Simulation summary

Crystal, Symmetry, Case, experimental value, Theory, Result
Ti₂Ta₃Si₃, "P6₃/mcm, no. 193", compare: mixture, -, RPBE, volume V from the Hammer–Hansen–Nørskov functional (RPBE) 15.82 Å3/atom; energy of formation E_f at the RPBE level -0.619 eV atom⁻¹; maximum local magnetic moment (RPBE) 0.00 Bohr magnetons
tetragonal copper manganese arsenide, -, compare: mixture, -, RPBE, volume V from the Hammer–Hansen–Nørskov functional (RPBE) 15.22 Å3/atom; energy of formation E_f at the RPBE level -0.074 eV atom⁻¹; maximum local magnetic moment (RPBE) 3.53 Bohr magnetons
Pb₂HfTiO₆, "R3m, no. 160", compare: mixture, -, RPBE, volume V from the Hammer–Hansen–Nørskov functional (RPBE) 14.18 Å3/atom; energy of formation E_f at the RPBE level -2.231 eV atom⁻¹
RbBiO₃, "P3, no. 143", compare: structure, -, RPBE, volume V from the Hammer–Hansen–Nørskov functional (RPBE) 20.73 Å3/atom; energy of formation E_f at the RPBE level -0.988 eV atom⁻¹
C15 ScIr₂, -, compare: structure, "volume 16.53 Å³/atom (diffraction), formation enthalpy -198.9 kJ/mol (powder, direct synthesis calorimetry)", RPBE, volume V from the Hammer–Hansen–Nørskov functional (RPBE) 17.18 Å3/atom; energy of formation E_f at the RPBE level -0.742 eV atom⁻¹
Li₂AgBi, "F4̄3m, no. 216", compare: mixture, volume 19.10 Å³/atom (diffraction), RPBE, volume V from the Hammer–Hansen–Nørskov functional (RPBE) 20.85 Å3/atom; energy of formation E_f at the RPBE level -0.350 eV atom⁻¹
Cu3Ge, Cmmm, compare: elements, -, RPBE, volume V from the Hammer–Hansen–Nørskov functional (RPBE) 14.11 Å3/atom; energy of formation E_f at the RPBE level 0.085 eV atom⁻¹
RbAu (rubidium auride), "Pm3̄m, no. 221", compare: elements, volume 34.64 Å³/atom (diffraction), RPBE, volume V from the Hammer–Hansen–Nørskov functional (RPBE) 42.51 Å3/atom; energy of formation E_f at the RPBE level -0.364 eV atom⁻¹
Heusler YPd₂In, -, compare: structure, -, RPBE, volume V from the Hammer–Hansen–Nørskov functional (RPBE) 20.28 Å3/atom; energy of formation E_f at the RPBE level -0.801 eV atom⁻¹